First-principles data

## CdKP (P63/mmc)
r2SCAN+rVV10+SOC results
hole conductivity effective mass (directional harmonic mean): 0.148 m_e

## CaCs2O2 (P-3m1)
PET-OMat-S+D3(BJ) (machine-learned potential) results
c44: 44.05 GPa
Hill-averaged Poisson ratio: -0.002

## antiperovskite BInSc3 (Pm-3m)
r2SCAN results
volume per atom: 21 Å^3/atom
expt.: volume = 18.96 Å³/atom (diffraction)

## alpha-Sr2VO4 (I4/mmm), Gd substituting for V, 1 in 5
PBEsol results
density of electronic states g(E) within roughly 0.4 eV on either side of the Fermi level: 0.260 states/eV per atom
spin polarization near EF: 58.70 %
total magnetization of the cell: 9.324 μB
largest local spin magnetic moment μ_spin: 6.659 μB

## kilchoanite (tricalcium disilicate), electron carriers
r2SCAN + SOC results
S (300 K, doping 1e+18 cm⁻³): -409 μV K⁻¹
S (300 K, doping 1e+19 cm⁻³): -218 μV K⁻¹
S (300 K, doping 1e+20 cm⁻³): -71 μV K⁻¹

## C4H10N12O8 (C2/c)
r2SCAN+rVV10 results
ΔEf: -0.1 eV per atom

## Se6TaTi2 (C2/m), -3.6% isotropic strain within the (001) plane
HSE06+D3(BJ) results
calculated band gap: 0.0 eV

## AgH6IrK2 (P-3m1)
TPSS results
calculated band gap: 3.0 eV

## Ce4O4Se4Ti (C2/m)
r2SCAN results
calculated total gap width in the non-metallic spin channel: 1.63 eV

## B4TaTi2 (Immm)
r2SCAN results
unscreened plasma energy of the conduction electrons: 4.16 eV
smallest eigenvalue of the unscreened plasma frequency tensor: 3.68 eV
lowest plasmon energy: 22.32 eV
solar absorptance at zero transmittance: 46 %
VLT (10 nm film): 23 %
spectral extent of optical hyperbolicity: 0.00 eV

## KNbS2 (P63/mmc)
r2SCAN + SOC results
remark: The undoped crystal's own electrons and holes change the coefficient by 10 μV/K or more up to 10¹⁸ per cm³ at 900 K, and the second set's often at heavier doping and lower temperature too. Those values hang on the gap, and on giving electrons and holes the same relaxation time. r2SCAN usually makes a gap too narrow. HSE06 gives these bands a gap of 1.29 eV
S_undoped(600 K) with DOS scattering: 769 μV K⁻¹
S_undoped(900 K) with DOS scattering: 498 μV K⁻¹

## MgHgS2 (Cm)
r2SCAN results
remark: signs depend on the cell's orientation
piezoelectric coefficient d31: -3.0 pC/N
piezoelectric coefficient d32: 7.8 pC/N
piezoelectric coefficient d33: -4.9 pC/N
piezoelectric coefficient d35: 8.5 pC/N